* Ag4 Se1 (P2_1, monoclinic): r²SCAN+rVV10 average volume per atom 19 Å³/atom
* Fe3Al (Fm-3m): r²SCAN average volume per atom 12 Å³/atom
* As4 Eu3 Ge2 (P2_1/c, monoclinic): r²SCAN+rVV10 average volume per atom 25 Å³/atom
* Br1 Cd1 (R-3m, rhombohedral): HSE average volume per atom 35 Å³/atom
* Cr1 F2 Hg2 (P4/mbm, tetragonal): r²SCAN+rVV10 average volume per atom 18 Å³/atom
* Al1 Mg1 (P4/mmm, tetragonal): r²SCAN average volume per atom 19 Å³/atom
* kesterite copper cadmium germanium selenide: HSE average volume per atom 23 Å³/atom
* Cd1 Cu2 S1 Se3 Sn1 (Cm, monoclinic), +3% [010] uniaxial strain: r²SCAN+rVV10 average volume per atom 24 Å³/atom
* stannite Cu2ZnSiTe4 (I-42m, tetragonal), +0.75% [110] uniaxial strain: r²SCAN average volume per atom 27 Å³/atom
* Cs2NaNbOF5 (I4mm), +0.5% uniaxial strain along [110]: r²SCAN average volume per atom 17 Å³/atom
* RbSnInCl6 (P312): GGA-PBEsol average volume per atom 33 Å³/atom
* Na10SrSn12 (I-43m): r²SCAN average volume per atom 31 Å³/atom; vs experiment: volume 30.69 Å³/atom (293 K, diffraction)